Calculated properties

compound	space group	method	constant-volume heat capacity at 50 K [J/(mol K)]	constant-volume heat capacity at 100 K [J/(mol K)]	constant-volume heat capacity at 200 K [J/(mol K)]	constant-volume heat capacity at 298 K [J/(mol K)]	constant-volume heat capacity at 600 K [J/(mol K)]	constant-volume heat capacity at 1000 K [J/(mol K)]	experiment
Ga2VO4	Imma, No. 74	r2SCAN+U	11.2	43.4	100.1	130.9	161.7	169.4	-
wolframite-type MnMoO4	-	r2SCAN+U	15.0	45.6	89.4	112.2	137.4	145.2	MnMoO4 (C2/m): heat capacity 124.1 J/(mol K) (298 K)
Pr3Si2O8Cl	C2/c, No. 15	r²SCAN	49	120	207	255	315	336	-
KMgMnCl6	C2/c, No. 15	r2SCAN+U+rVV10	71.1	140.4	193.5	209.7	220.5	223.2	-
Ba2SrO3	P-3m1, No. 164	r²SCAN	43.8	91.8	127.8	138.6	147.0	148.8	-
langasite-type Ca3Al3TaSi2O14	-	r²SCAN	53	154	301	393	511	547	-
BI3	P63/m, No. 176	r2SCAN+rVV10	54.8	69.2	80.8	87.6	95.6	98.4	-
ZnF2	Pbcn, No. 60	r²SCAN	11.1	31.8	55.5	64.8	72.0	73.8	ZnF2 (P42/mnm): heat capacity 65.7 J/(mol K) (298.15 K, evaluated compilation)
Ba7Bi(BO3)6	R-3, No. 148	r²SCAN	163	326	480	566	701	758	-
Rb8Ga5H15	Fd-3, No. 203	r²SCAN	227	311	406	473	588	647	-
TaRhGe	F-43m, No. 216	r²SCAN	16.2	44.4	64.8	69.9	73.5	74.4	-
Y(ClO4)3	P63/m	r²SCAN	64	128	202	253	338	373	-
Na2TcBr6	P21/c, No. 14	r2SCAN+rVV10	105.3	172.8	208.8	216.9	222.3	224.1	-
orthorhombic ZnAs	-	r²SCAN	17.2	33.8	44.6	47.4	49.2	49.6	-
C10H16O4S2	P-1, No. 2	r2SCAN+rVV10	70	131	208	285	477	608	-
Sc5Sb4S	I4/mmm, No. 139	r²SCAN	79	164	221	236	246	248	-